- CuC4N20H12Cl2 (P4nc, 78 atoms per cell, 294 K, diffraction): unit cell volume (lab-measured) 801 Å³
- HfPtSi (Pnma, 12 atoms per cell, quoted from experiment): unit cell volume (lab-measured) 190.8 Å³
- B4PF9 (Pnma, 56 atoms per cell, diffraction): unit cell volume (lab-measured) 892.8 Å³
- TiS2 (hexagonal layered, P-3m1, 3 atoms per cell, powder): unit cell volume (lab-measured) 57.32 Å³
- ZrFe4Si2 (P42/mnm, Z = 2, X-ray diffraction): unit cell volume (lab-measured) 184.2 Å³
- TlBa2CaCu2O7 (tetragonal, P4/mmm, 13 atoms per cell): unit cell volume (lab-measured) 189 Å³
- C6H8O2N3Cl (P21/c, 80 atoms per cell, 298 K, diffraction): unit cell volume (lab-measured) 830.3 Å³
- Y11Co4In9 (Cmmm, 48 atoms per cell, 295 K, powder X-ray diffraction): unit cell volume (lab-measured) 1126 Å³